First-principles data

Compound; Symmetry; System; Theory; Result; expt.
CdCN₂; R3̄m; -; DFT-PBEsol; "softest optical mode frequency at q = 0 (negative if unstable) 192.9 1/cm; mean coefficient of linear thermal expansion at T = 300 K 10.30 ppm/K; CTE perpendicular to c at 300 K 12.98 ppm/K; c-axis coefficient of thermal expansion (CTE) at 300 K 4.923 ppm/K; mean Gruneisen parameter ⟨γ⟩ (300 K) 1.257; heat capacity at 300 K under constant pressure 70.80 J/(mol K)"; -
Sc₂NiAl; P4/mmm; lattice fixed to that of Sc₂NiIn; PBEsol+DMFT; electronic specific-heat coefficient γ 6.836 mJ/(mol K²); -
IrRu₅; Cmmm; -; PBEsol+DMFT; electronic specific-heat coefficient γ 15.858 mJ/(mol K²); -
Sc₄RhPd₂Ga; R3̄m; -; DFT (r2SCAN); "distance to the convex hull 11 meV atom⁻¹; atomization energy per atom 4.96 eV/atom; electronic density of states at the Fermi level N(EF) 0.41 per eV per atom; unenhanced Sommerfeld coefficient γ 7.68 mJ/(mol K²); density 6.59 g/cc"; -
Ca₂Ni₄SnSi; P3̄m1; -; DFT (r2SCAN); "distance to the convex hull 124 meV atom⁻¹; atomization energy per atom 4.22 eV/atom; electronic density of states at the Fermi level N(EF) 0.53 per eV per atom; unenhanced Sommerfeld coefficient γ 10.08 mJ/(mol K²); density 5.24 g/cc; formation energy with SOC -0.382 eV/atom"; -
TaRu3; Pm-3m; -; PBEsol+DMFT; electronic specific-heat coefficient γ 11.672 mJ/(mol K²); -
Pd5Sn; Cmme; -; DFT (r2SCAN); "distance to the convex hull 0.0 meV atom⁻¹; atomization energy per atom 4.31 eV/atom; electronic density of states at the Fermi level N(EF) 0.48 per eV per atom; unenhanced Sommerfeld coefficient γ 6.72 mJ/(mol K²); density 11.53 g/cc; formation energy with SOC -0.350 eV/atom"; -
MgRh2Zn; Fm-3m; -; DFT (r2SCAN); "distance to the convex hull 7 meV atom⁻¹; atomization energy per atom 3.97 eV/atom; electronic density of states at the Fermi level N(EF) 0.48 per eV per atom; unenhanced Sommerfeld coefficient γ 4.52 mJ/(mol K²); density 8.80 g/cc"; -
WOs₃; P6₃/mmc; -; r2SCAN, harmonic, at constant volume; molar heat capacity at constant volume at 298 K (harmonic, r²SCAN) 95.2 J/(mol K); -
Nb₂B₃; Cmcm; -; DFT (r2SCAN); "specific heat (300 K) 0.400 J/(g K); molar electronic heat capacity Ce 1.0 J/(mol K)"; -
SnPdTe₃Se; P3m1; -; PBEsol+DMFT; electronic specific-heat coefficient γ 5.496 mJ/(mol K²); -
Ti₂Nb; Pmmn; -; DFT (r2SCAN); "distance to the convex hull 83 meV atom⁻¹; atomization energy per atom 5.18 eV/atom; electronic density of states at the Fermi level N(EF) 0.92 per eV per atom; unenhanced Sommerfeld coefficient γ 6.48 mJ/(mol K²); density 5.94 g/cc"; -
PtTe; R3̄m; -; r2SCAN+rVV10; "distance to the convex hull 0.0 meV atom⁻¹; atomization energy per atom 4.68 eV/atom; electronic density of states at the Fermi level N(EF) 0.44 per eV per atom; unenhanced Sommerfeld coefficient γ 2.10 mJ/(mol K²); density 11.69 g/cc; formation energy with SOC -0.340 eV/atom"; Sommerfeld coefficient = 3 mJ/(mol K²) (from 0.63 to 2.3 K, from the heat capacity, on a single crystal)
luzonite-type In₀.₂₅Ga₀.₇₅N; -; -; DFT-PBEsol; "mean coefficient of linear thermal expansion at T = 300 K 4.113 ppm/K; mean Gruneisen parameter ⟨γ⟩ (300 K) 0.858; heat capacity at 300 K under constant pressure 36.78 J/(mol K); entropy (298.15 K) 36.22 J/(mol K)"; -
pyrite-type MnTe₂; Pa3̄; -; r2SCAN+rVV10; "phonon entropy Sph(50 K) 20.4 J/(mol K); phonon entropy Sph(100 K) 54.0 J/(mol K); phonon entropy Sph(200 K) 99.6 J/(mol K); phonon entropy Sph(298 K) 128.4 J/(mol K); phonon entropy Sph(600 K) 180.0 J/(mol K); phonon entropy Sph(1000 K) 218.1 J/(mol K)"; standard entropy = 145 J/(mol K) (298.15 K, adiabatic calorimetry)
Pt₃Se₄; Fd3̄m; -; DFT (r2SCAN); "distance to the convex hull 86 meV atom⁻¹; atomization energy per atom 4.21 eV/atom; electronic density of states at the Fermi level N(EF) 0.27 per eV per atom; unenhanced Sommerfeld coefficient γ 4.48 mJ/(mol K²); density 10.27 g/cc; formation energy with SOC -0.317 eV/atom"; -
CuBiTiS4; Imma; -; PBEsol+DMFT; electronic specific-heat coefficient γ 0.952 mJ/(mol K²); -
HfCuSiAs; P4/nmm; -; DFT (r2SCAN); "300 K volume 16.04 Å³/atom; density ρ at T = 300 K 8.93 g/cc; static bulk modulus B0 134 GPa; inverse compressibility at 0 K 132 GPa; inverse compressibility at 300 K 129 GPa; heat capacity at constant pressure (T = 300 K) 94.8 J/(mol K)"; -
ZnScAlO₄; Imma; -; DFT (r2SCAN); "CV,m at 50 K 10.5 J/(mol K); CV,m at 100 K 39.2 J/(mol K); CV,m at 200 K 94.5 J/(mol K); CV,m at 298 K 127.4 J/(mol K); CV,m at 600 K 160.3 J/(mol K); CV,m at 1000 K 169.4 J/(mol K)"; -
In₃Sn; Fm3̄m; -; DFT (r2SCAN); "atomization energy per atom 2.54 eV/atom; electronic density of states at the Fermi level N(EF) 0.43 per eV per atom; unenhanced Sommerfeld coefficient γ 4.08 mJ/(mol K²); density 7.14 g/cc; formation energy with SOC 0.075 eV/atom"; -
Zr3TiCo4Ge4; Pm; +2.4% uniaxial strain along [100]; PBEsol+DMFT; electronic specific-heat coefficient γ 26.23 mJ/(mol K²); -
ScHfRh₂; Fm3̄m; -; PBEsol+DMFT; electronic specific-heat coefficient γ 7.684 mJ/(mol K²); -
Sr₄Re₆O₁₉; I23; -; a learned potential, quasi-harmonic to first order, at constant pressure, without any electrons' part, on a structure that the potential relaxed and DFT didn't; constant-pressure heat capacity at 300 K from a machine-learning potential 560 J/(mol K); -
Hf₄Zr₂In₃C₃; C2/c; -; DFT (r2SCAN); "distance to the convex hull 0.0 meV atom⁻¹; atomization energy per atom 6.40 eV/atom; electronic density of states at the Fermi level N(EF) 0.24 per eV per atom; unenhanced Sommerfeld coefficient γ 6.7 mJ/(mol K²); density 9.90 g/cc; formation energy with SOC -0.827 eV/atom"; -